CsF₆NpTl (P312, no. 149) by r²SCAN+U => cell volume per atom 25.2 Å³/atom
AlGe₅ (Cmcm, no. 63) by r2SCAN => cell volume per atom 22.1 Å³/atom
coloradoite (HgTe), under uniaxial strain of +2% in the [111] direction by PBEsol => cell volume per atom 34.8 Å³/atom [experimental value: unstrained HgTe (F-43m): volume = 33.70 Å³/atom (diffraction)]
BrF₂Tl₃ (P2₁/m, no. 11) by r²SCAN+rVV10 => cell volume per atom 25.7 Å³/atom
MnV₁₁ (Immm, no. 71) by PBEsol => cell volume per atom 12.7 Å³/atom
Na₂O₇Si₃ (P2₁/c, no. 14) by r2SCAN => cell volume per atom 13.4 Å³/atom
Pb6CdSTe6 (R3m), +1% biaxial strain in the (0001) plane by PET-MAD-S 1.6 (machine-learned potential) => cell volume per atom 33.1 Å³/atom
CoLiNaO₄Sn (P2/m, no. 10) by HISS => cell volume per atom 10.7 Å³/atom
AgRh₅ (Cmmm, no. 65) by SevenNet-0 (machine-learned potential) => cell volume per atom 14.7 Å³/atom
Zr4CoSe8 (C2/m) by PET-OMat-S (machine-learned potential) => cell volume per atom 23.0 Å³/atom
MgSb₅ (C2/m, no. 12) by r²SCAN+rVV10 => cell volume per atom 31.7 Å³/atom
Cs₆MoP₄ (P6₃mc, no. 186) by r²SCAN+rVV10 => cell volume per atom 38.7 Å³/atom
BiScS3 (R3c) by r2SCAN => cell volume per atom 24.0 Å³/atom
CeCuLa₂S₅ (Cmc2₁, no. 36) by r2SCAN => cell volume per atom 22.9 Å³/atom
In2Ga3P4Sb (R3m) by LDA => cell volume per atom 23.4 Å³/atom
La1.75Gd0.25O3 (Ia-3), random alloy by r2SCAN => cell volume per atom 18.1 Å³/atom
ordered In₀.₂₅Ga₀.₇₅As (Pm, no. 6) by MACE-MPA-0+D3(BJ) (machine-learned potential) => cell volume per atom 24.4 Å³/atom
Fe₂Ge₂Mg₂N (C2/m, no. 12) by PBEsol => cell volume per atom 14.1 Å³/atom
Rb₃S₄Ta (Pnma, no. 62) by r²SCAN+rVV10 => cell volume per atom 31.5 Å³/atom
Hg2Zn3Se4Te (R3m), -1% biaxial strain in the (0001) plane by Stillinger-Weber (force field) => cell volume per atom 25.6 Å³/atom
zinc-blende AlAs by PBEsol+D4 => cell volume per atom 22.5 Å³/atom [experimental value: volume = 22.67 Å³/atom (diffraction)]
O₈Pb₂Zr₃ (C2/m, no. 12) by r2SCAN => cell volume per atom 16.0 Å³/atom
Cd₂I₂Se (P3̄m1, no. 164) by r²SCAN+D4 => cell volume per atom 30.6 Å³/atom
ordered Hf₀.₇₅Ti₀.₂₅O₂ (Pmmm, no. 47), P = 1.5 GPa by r2SCAN => cell volume per atom 10.2 Å³/atom